Calculated properties

Crystal	Space group	System	Functional	Remark	Result	measured
strontium disilicide	P-3m1	-	DFT (r2SCAN)	-	minimum optical phonon frequency ω_min at the Γ point (imaginary modes negative) 152.3 1/cm; ρph(300 K) in the ab plane 22.60 μΩ cm; phonon resistivity ρph parallel to c at T = 300 K 35.30 μΩ cm; electron-phonon coupling constant λ 0.209; mean free path of electrons at 300 K 17.88 nm	-
aluminium nitride	-	-	PET-OMAD-S (machine-learned potential)	-	bulk modulus 193 GPa	bulk modulus = 201 GPa (ceramic, hot pressed, 1% porosity)
Na2Ag2SnS4	Ibam	-	r2SCAN+rVV10	-	calculated electronic band gap 1.1 eV	-
As1 Ca2 Ga2	P-3m1	-	DFT (r2SCAN)	-	formation energy per atom -0.9 eV per atom	-
Nb6ReRh	Pm-3	-	isotropic Eliashberg theory in PBEsol	-	Tc (isotropic Migdal–Eliashberg) 4.3 K	-
Po2 Ru1	Pbcn	-	r2SCAN+rVV10	-	crystal density 11.19 g/cm³; decomposition energy (negative if stable) 20 meV atom⁻¹; atomization energy per atom 3.90 eV per atom	-
arsenenic acid	P42nm	-	r2SCAN+rVV10	-	magnetic moment per atom 0.0 μB per atom	-
FeB-type hafnium monosilicide (100) surface	-	t_film = 17.1 Å	rVV10	-	DOS near EF (about ±0.2 eV) 0.520 states/eV per atom	-
beta-cristobalite silicon(IV) oxide	I-42d	under 4 GPa	DFT (PBE)	-	calculated electronic band gap 6.7 eV	SiO2 (quartz, P3121) at ambient pressure: band gap = 9.0 eV (approximate)
silver tin diselenide	R-3m	-	DFT (r2SCAN)	-	bulk modulus 67 GPa	-
zinc-blende CdS	F-43m	+4.5% biaxial strain in the (001) plane, other dimensions held	DFT (PBEsol)	doubtful	static εr 12	unstrained CdS (P63mc): static permittivity = 9.53 (300 K, for longitudinal acoustic mode)
MgBe2Cl6	Ccce	-	r2SCAN+rVV10	-	calculated minimum direct band gap 6.20 eV	-
Ga8 S2 Se3 Te3	Pm	-	PET-OMAD-S+D3(BJ) (machine-learned potential)	-	isotropic shear modulus μ (Hill approximation) 21.95 GPa; aggregate Young's modulus Y (VRH) 55.03 GPa; Poisson's ratio from the Hill-averaged bulk and shear moduli 0.254	-
molybdenum	-	-	PET-MAD-S 1.6 (machine-learned potential)	-	volume 16 A^3/atom	volume = 15.58 Å³/atom (diffraction)
Ti4Cd5N3	P63/mmc	-	DFT (r2SCAN)	-	volume 15 A^3/atom	-
Fe1 S1 Se3 Zn3	Pmm2	-	DFT (r2SCAN)	-	maximum local magnetic moment 3.28 μ_B; μ0M 0.00 T; energy of the lowest non-ferromagnetic order relative to the ferromagnetic state -179 meV per magnetic atom	-
SrCa2Tl	I-4	temperature: 300	PET-OMAD, anharmonic (SCPH) (on a structure that the potential relaxed and DFT didn't)	-	minimum static SCPH frequency in the supercell at 300 K with a machine-learning interatomic potential 14 1/cm; static-limit frequency of the lowest-lying mode that doubles the unit cell, from SCPH at 300 K with a machine-learned force field 14 1/cm; degree of anharmonicity σ at 300 K from SCPH with a machine-learning potential 0.32; vibrational free energy at 300 K from SCPH with a machine-learned potential -69.8 meV atom⁻¹; onset temperature of phonon stability (SCPH, ML potential) 0.0 K	-
K2 O3 Po1	Cm	-	hybrid DFT (HSE06)	-	calculated electronic band gap 4.2 eV	-
Bi1 H2 Nb2 Te1	R3m	-	DFT (PBE)	-	volume 19 A^3/atom	-
La1 Li1 Si3	I4mm	lattice fixed to that of LaRhSi3	DFT (r2SCAN)	-	DOS near EF (about ±0.2 eV) 0.349 states/eV per atom; unscreened plasma energy averaged over polarisation directions 5.729 eV; in-plane Drude plasma frequency 6.826 eV; intraband plasma frequency ωp (E ∥ c) 2.298 eV; direction-averaged ρλ 13.00 10⁻¹⁶ Ω m²; basal-plane ρλ 9.356 10⁻¹⁶ Ω m²	-
K1 O10 Pb2 Ta3	P4/mmm	-	DD-r2SCANH with spin-orbit coupling	-	DD-r²SCANH Eg(min. direct) − Eg(fundamental) 0.98 eV	-
Cs1 Se3 Y1 Zn1	Cmcm	-	r2SCAN+rVV10	-	volume 30 A^3/atom	volume = 29.82 Å³/atom (153 K, diffraction)
C4 Hf1 Ta3	P4/mmm	lattice fixed to that of Ta3TiC4	DFT (PBEsol)	-	ρph(300 K) in the ab plane 16.05 μΩ cm; phonon resistivity ρph parallel to c at T = 300 K 13.51 μΩ cm; electron-phonon coupling constant λ 0.625; mean free path of electrons at 300 K 5.989 nm	-
Mn2 Pd1 Sb4 Sr2	P4mm	-	DFT (r2SCAN)	-	crystal density 6.19 g/cm³; atomization energy per atom 3.44 eV per atom; N(EF) 0.34 per eV per atom	-
Pb3 Pt7 Se12	Cm	-	hybrid DFT (HSE06)	-	decomposition energy (negative if stable) 16 meV atom⁻¹	-
Mo1 Pd6 Th1	P63/mmc	-	DFT (r2SCAN)	-	maximum local magnetic moment 2.12 μ_B; μ0M 0.22 T; modulus of the electron spin polarization P(EF) 76 %; energy of the lowest non-ferromagnetic order relative to the ferromagnetic state 55.8 meV per magnetic atom	-
Ba1 P2 Zn2	I4/mmm	-	WC	-	DOS near EF (about ±0.2 eV) 0.050 states/eV per atom	-
HfNb2N3	I4/mmm	-	PW91	-	volume 11 A^3/atom	-
Co1 Ni1 Ti2	Fm-3m	-	DFT (r2SCAN)	-	G 59.5 GPa; elastic modulus (E) 159 GPa	-
Cd2CoFeO6	P-1	-	r2SCAN+U	-	crystal density 6.78 g/cm³; decomposition energy (negative if stable) 137 meV atom⁻¹; N(EF) 0.04 per eV per atom	-
Bi1 Ga1 O3	R3c	-	hybrid DFT (HSE06)	-	calculated electronic band gap 4.4 eV	-
Cl1 Ga1 Te1	Pnnm	freestanding sheet, layer count 1	PBE+D3(BJ)	-	cleavage energy Ecl 0.3 J m⁻²	-